Calculations on amorphous Al21.4Hf16.8O53.7N8 with r²SCAN+rVV10 (remark: a learned potential made the glass) yield a Cahill-Pohl minimum thermal conductivity at 300 K of 1.1 W/(m K), a Cahill-Pohl minimum thermal conductivity at high temperature of 1.3 W/(m K), a longitudinal speed of sound of 5.75 km/s and a transverse speed of sound of 3.07 km/s. Calculations on Ba2YInTe5 (Cmc21) with r²SCAN0 yield a calculated least direct gap of 2.35 eV. In the lab, it shows a band gap of 1.36 eV (powder, diffuse reflectance). Calculations on AgInS2 (R-3m) with DFT (r2SCAN) yield a density of 4.96 g/cm³. Experiment gives AgInS2 (chalcopyrite, I-42d) a density of 5 g/cm³ (X-ray). Calculations on Rb2AuH (#166) with hybrid DFT (HSE06) yield a density of 4.278 g/cm³, a mean distance to the nearest neighbour of 3.219 Å, a lattice constant a of 4.592 Å, a lattice constant c of 23.53 Å and a mean distance from the Rb site to its 6 nearest neighbours of 3.305 Å. With r²SCAN+rVV10, we obtain for 1T-tantalum(IV) telluride (#164) a barrier to sliding of 2.23 meV/Å² and a barrier to sliding, at the harder gap if there are two of 2.23 meV/Å². With AM05, we obtain for Ba3In2Bi4 (#12) (remark: doubtful: it includes the strain energy of another functional's geometry) a formation energy of -0.69 eV/atom. With r²SCAN + SOC, we obtain for Ti6TaFe5 (#71) an orbital moments (spins along c, Ta) of -0.042 μB and an orbital moments (spins along a, Ta) of -0.037 μB. Calculations on Ca4MgGa (#15) with DFT (r2SCAN) yield a permittivity at 633 nm (ε1) of -8.9 and a permittivity at 633 nm (ε2) of 7.0. With DFT (r2SCAN), we obtain for Ba2MoO5 (#1) (remark: signs depend on the cell's orientation) a piezoelectric stress coefficient (e21) of 0.00 C/m², a piezoelectric stress coefficient (e22) of 0.00 C/m², a piezoelectric stress coefficient (e23) of 0.00 C/m², a piezoelectric stress coefficient (e24) of 0.00 C/m², a piezoelectric stress coefficient (e25) of 0.04 C/m² and a piezoelectric stress coefficient (e26) of -0.09 C/m². With hybrid DFT (HSE06), we obtain for P vacancy in CdP2 (I4122) a transition level above valence band (+1/0) of 1.35 eV, a transition level below conduction band (+1/0) of 0.02 eV, a transition level above valence band (0/-1) of 1.36 eV and a transition level below conduction band (0/-1) of 0.01 eV. With DFT (r2SCAN), we obtain for NpAl3 (#221) a states at Fermi level with spin-orbit coupling of 0.50 per eV per atom. With DFT (PBEsol), we obtain for the Ni_Ir defect (next to 6 Gd and 3 In) in GdIrIn (#157) (1 in 9) a lattice constant a of 7.418 Å, a lattice constant c of 3.947 Å, a mean distance from the doped site to its 9 nearest neighbours of 2.927 Å and a change in volume per atom of -0.355 %.